Simulation summary

compound; symmetry; system; functional; result; observed
C6H6Cl2KNO3S; P2_1/c, no. 14; -; r²SCAN+rVV10; "stiffness coefficient c11 41.3 GPa; stiffness coefficient c12 10.9 GPa; stiffness coefficient c13 11.3 GPa; stiffness coefficient c22 21.2 GPa; stiffness coefficient c23 8.9 GPa; stiffness coefficient c33 29.5 GPa"; -
Ba3OS2; P-3m1, no. 164; -; LDA; calculated smallest direct gap 2.023 eV; -
FeW3P6O24; P1, no. 1; -; r²SCAN+U; "electron effective mass at 14° from [10−1] 3.0 m0; electron effective mass at 15° from [101] 7.8 m0; effective electron mass at 3° to the b* axis 14 m0"; -
VSb2; Fddd, no. 70; -; r2SCAN; NN V–Sb separation 2.83 Å; -
SrPtF6; R-3m; -; r2SCAN; average volume per atom 13.3 A^3/atom; -
LiPO2F2; C2/c; -; r2SCAN; calculated band gap 6.70 eV; -
TiBa2S4; Pnma, no. 62; -; r²SCAN+rVV10; "rms vibrational amplitude of Ba in the a direction at 298 K 0.105 Å; RMS atomic displacement (Ba, b axis, 298 K) 0.131 Å; rms displacement of Ba along c at 298 K 0.148 Å; rms vibrational amplitude of Ti in the a direction at 298 K 0.091 Å; RMS atomic displacement (Ti, b axis, 298 K) 0.096 Å; rms displacement of Ti along c at 298 K 0.098 Å"; -
Hg5MgS2Te4; P3m1, no. 156; +2.4% biaxial strain parallel to (0001); PBEsol+D3; "E(ε) − E(0) 9.085 meV per atom; mean in-plane stress (negative in compression) 2.086 GPa"; -
ScCu8In3; R3m; -; r2SCAN; "ε_1 at 633 nm -14; absorptive part ε_2 of the complex permittivity for 633 nm light 25"; -
delafossite FeCuO2; R-3m, no. 166; -; r²SCAN+U; "band gap pressure coefficient -8.0 meV/GPa; calculated band gap volume deformation potential 1.19 eV; calculated volume deformation potential of the minimum direct band gap 0.70 eV; logarithmic derivative of the magnetic moment with respect to volume 0.06; bulk modulus under hydrostatic loading 149 GPa"; bulk modulus 148 GPa (powder, high-pressure X-ray diffraction)
CH4; I-43m; -; optB88-vdW; calculated smallest direct gap 7.704 eV; -
Sn3Ba2O8; C2/m, no. 12; Ba vacancy (VBa); r²SCAN with HSE06 band edges; "ZPL energy for electron capture by the -1 charge state 2.09 eV; relaxation energy E_rel (electron capture, initial charge -1) 1.09 eV; mean phonon energy ħω for electron capture at q = -1 54 meV; Huang–Rhys factor (lower bound) for electron capture in the -1 charge state 20.4; classical energy barrier to non-radiative electron capture by the defect in charge state -1 0.23 eV; emission maximum assuming radiative electron capture by a center of charge -1 1.00 eV"; -
(100)-oriented Y2SiO5 surface; P2_1/c, no. 14; O termination above YO; r2SCAN; surface relaxation Δz of the outer O atoms (relative to the slab center, outward positive) -0.08 Å; -
VMn2NaF8; Cmmm, no. 65; -; r²SCAN+U; "3d orbital population per Mn atom (occupied states) 5.1; occupied Mn 3d band centre relative to the VBM -1.95 eV; 3d orbital population per V atom (occupied states) 2.9; occupied V 3d band centre relative to the VBM -2.16 eV; 2p orbital population per F atom (occupied states) 5.7; occupied F 2p band centre relative to the VBM -4.60 eV"; -
CdSbP; P41212; temperature: 300; Boltzmann equation in PET-MAD, on a structure that the potential relaxed and DFT didn't; "average κ_L at 300 K (MLIP, BTE) 4.70 W m-1 K-1; lattice thermal conductivity along the most conductive direction at 300 K from the Boltzmann transport equation with a machine-learned potential 5.05 W m-1 K-1; lattice thermal conductivity along the least conductive direction at 300 K (BTE, machine-learned potential) 4.00 W m-1 K-1; highest-to-lowest directional ratio of lattice thermal conductivity κ_l at 300 K obtained by solving the BTE with a machine learning potential (MLP) 1.26; mean lattice contribution to the thermal conductivity at 300 K with all elements monoisotopic (Boltzmann equation, machine-learnt potential) 4.75 W m-1 K-1; avg. phonon linewidth/frequency (300 K, BTE, ML potential) 1.06 %"; -
MgSc3GeN5; Pm; -; r2SCAN; formation enthalpy -1.52 eV per atom; -